Formula	Symmetry	Case	experiment	Functional	E_g (G0W0/r2SCAN) [eV]	Smallest same-spin direct gap from G0W0 on top of r²SCAN [eV]	CBM spin splitting (G0W0, r²SCAN starting point) [eV]	Exchange splitting of the valence band maximum from G₀W₀ on top of r²SCAN [eV]
ilmenite-type MnNiO3	-	start: r²SCAN	MnNiO3 (rhombohedral, R-3): band gap 2.2 eV (nanostructure, UV-visible absorption)	G0W0 from r2SCAN	2.43	2.48	0.09	0.27
CrSbO4	I41md	start: r²SCAN	-	G0W0 from r2SCAN	2.23	2.71	0.00	0.00